Computed values

When Ta2PdSe2S4 in C2/m, No. 12 is calculated with r2SCAN+rVV10, the elastic constant (C11) is 39.8 GPa, the elastic constant (C12) is 14.8 GPa, the elastic constant (C13) is 22.3 GPa, the elastic constant (C22) is 165 GPa, the elastic constant (C23) is 24.4 GPa and the elastic constant (C33) is 162 GPa. We ran r2SCAN with HSE06 band edges on a silicon-for-boron substitution in Ba3(BO3)As in P63/mmc, No. 194 (defect formation energy minimized over growth conditions) and found that its formation energy with Fermi level in mid gap is 1.60 eV. When Nb2Ag in Fmmm, No. 69 is calculated with r2SCAN meta-GGA, the bulk modulus is 148 GPa. When YNb2Ru3 in P4/mmm is calculated with HSE06 hybrid DFT, the density of states within about 0.4 eV of the Fermi level is 0.487 states/eV per atom. When Cs2BaCdI6 in Fm-3m is calculated with r2SCAN+rVV10, the energy above hull is 86 meV/atom, the cohesive energy is 2.88 eV/atom, the density is 4.32 g/cm³ and the formation energy with spin-orbit coupling is -1.478 eV/atom. We ran r2SCAN meta-GGA on ordered Ba0.75Sr0.25Pt2 in R3m, No. 160 and found that its bulk modulus is 119 GPa. We ran r2SCAN meta-GGA on Sc2HfZr in Pmm2 and found that its formation energy is 0.07 eV per atom. When Sc2H2Br3Cl in P3m1, No. 156 is calculated with r2SCAN+rVV10 shifted to the HSE06 gap, the onset of direct absorption at 1 per μm is 3.73 eV, the calculated onset above band gap is 0.06 eV, the onset of direct absorption at 10 per μm is 3.97 eV, the direct absorption at 589 nm is 0.00 per μm and the efficiency of an ideal solar cell 0.5 μm thick by direct absorption is 0.5 %. When Li2CuNbS4 in I-4, No. 82 is calculated with r2SCAN meta-GGA, the volume is 20.6 Å³ per atom. We ran r2SCAN with HSE06 band edges on a lanthanum-for-calcium substitution in CaSc2O4 in Cmcm, No. 63 (remark: further charges may be stable) and found that its unpaired electrons (charge +1) is 0.00 and its unpaired electrons (charge 0) is 1. We ran r2SCAN+rVV10 on Sc4GeTe4 in C2/m (at 600 K) and found that its lattice thermal conductivity within one 100 nm grain (a) is 1.5 W/(m K), its lattice thermal conductivity within one 100 nm grain (b) is 2.4 W/(m K) and its lattice thermal conductivity within one 100 nm grain (c) is 1.4 W/(m K). When NbMoF6 in Fm-3m is calculated with PET-OMat-S (machine-learned potential) (remark: without LO-TO splitting), the highest zone-center phonon frequency is 497 cm⁻¹. We ran r2SCAN meta-GGA on RhSbP in P21/c, No. 14 (at T = 300 K) and found that its lattice thermal conductivity (a) is 25 W/(m K), its lattice thermal conductivity (b) is 26 W/(m K) and its lattice thermal conductivity (c) is 25 W/(m K). We ran r2SCAN meta-GGA on Li2BaMg2Ge2 in R-3m, No. 166 and found that its field gradient Vzz (Ge) is 2.73 ×10²¹ V/m², its field gradient's asymmetry (Ge) is 0.00, its quadrupole coupling size (Ge) is 12.9 MHz and its highest NQR line (Ge) is 2.16 MHz. We ran r2SCAN+rVV10 shifted to the HSE06 gap on Rb2KLuBr6 in Fm-3m, No. 225 and found that its refractive index at long wavelengths is 1.69, its electronic permittivity is 2.87, its refractive index at 589 nm is 1.73, its Abbe number is 32, its onset of direct absorption at 1 per μm is 5.47 eV and its calculated onset above band gap is 0.25 eV. We ran r2SCAN meta-GGA on KSbF5 in Cm, No. 8 and found that its energy above hull is 39 meV/atom, its cohesive energy is 3.84 eV/atom, its density is 3.47 g/cm³ and its formation energy with spin-orbit coupling is -2.716 eV/atom. When SrZn2N2 (10-10) in P-3m1, No. 164 (a half layer of Sr termination above ZnN, from the bulk band edges) is calculated with HSE06 hybrid DFT (remark: The ionisation energy lies outside the usual range, so it may be wrong), the surface electron affinity is 0.21 eV. When BaIn2Te4 in Cccm, No. 66 is calculated with r2SCAN+rVV10, the hole mass (along b) is 0.65 m_e, the hole mass (along a) is 0.87 m_e and the hole mass (along c) is 1.1 m_e. When MnCo2Al in Fm-3m (+1.6% biaxial strain in the (001) plane) is calculated with r2SCAN+rVV10, the net magnetic moment is 1.04 μB per atom. Measurements on unstrained MnCo2Al (Fm-3m) find a saturation moment per atom of 1.002 μB (polycrystal, 4.2 K, magnetisation at 70 kOe). We ran r2SCAN meta-GGA on Tl2BeF4 in Pnma, No. 62 and found that its elastic constant (C44) is 9.3 GPa, its elastic constant (C55) is 12.8 GPa and its elastic constant (C66) is 11.1 GPa. When SrMn(PO4)2 in C2/m, No. 12 is calculated with r2SCAN+U, the mean electron effective mass is 18.00 electron masses. We ran r2SCAN+rVV10 on Y6SnAs2Se3 in C2/m, No. 12 and found that its colour CIELAB (L*) is 61, its colour CIELAB (a*) is 2, its colour CIELAB (b*) is -2 and its colour CIELAB (C*) is 2. We ran r2SCAN meta-GGA on melt-quenched amorphous Mo44Co10W6B40 (remark: a learned potential made the glass) and found that its harmonic heat capacity (100 K) is 0.149 J/(g K), its harmonic heat capacity (150 K) is 0.213 J/(g K), its harmonic heat capacity (200 K) is 0.259 J/(g K), its harmonic heat capacity (250 K) is 0.291 J/(g K), its harmonic heat capacity (300 K) is 0.314 J/(g K) and its harmonic heat capacity (400 K) is 0.343 J/(g K). When olivine FePO4 in Pnma, No. 62 (at T = 600 K) is calculated with r2SCAN+U, the median free path (heat carriers) is 19 nm, the median speed (heat carriers) is 3.5 km/s and the median lifetime (heat carriers) is 4.8 ps.